Simulation summary

Crystal; Space group; Case; lab value; Functional; Remark; Computed band gap E_g [eV]
W2B3; Imm2; (100) surface, 4.5 Å film; -; r2SCAN meta-GGA; -; 0.00
stishovite (SiO₂); -; -; optical gap 8.75 eV (single crystal, 290 K, optical absorption threshold); vdW-DF2; -; 4.59
AlAuHg₂Se₄; I4̄2m; -; -; HSE06 hybrid DFT; -; 0.39
VTa₃Ti₂C₄; C2; -; -; r2SCAN meta-GGA; -; 0.00
PtAl4; R-3m; -; -; BEEF-vdW; -; 0.00
In3GaAl2N6; P3m1; -; -; HSE06 hybrid DFT; -; 1.56
SnHf₂C; R3m; -; -; HSE06 hybrid DFT; -; 0.00
Rh2S3; Pbcn; -; band gap 0.8 eV (orthorhombic, thermal gap); G0W0 with spin-orbit coupling; -; 1.00
Ca₄N₄Se; Pnma; -; -; r2SCAN meta-GGA; -; 0.00
Ga₃AgAs₂Te₂; P4̄m2; -; -; revTPSS; doubtful: the gap is so narrow that the bands may be crossed or inverted; 0.03
Ruddlesden-Popper ZrBa₂S₄; -; -; -; r²SCAN0; -; 2.28
Cu₂Ba₂Se₃; C2/m; -; -; r2SCAN meta-GGA; -; 1.33
K2Mn(CO3)2; R-3m; -; -; HSE06 hybrid DFT; -; 5.32
Sn₄PdIr₃Mg₂; P4̄m2; -; -; r2SCAN meta-GGA; -; 0.00
Mo2RhCu5; Amm2; on the lattice of Mo2RhCo5; -; r2SCAN meta-GGA; -; 0.00
Rb3EuSb2O6; P-3m1; -; -; HSE06 hybrid DFT; -; 2.52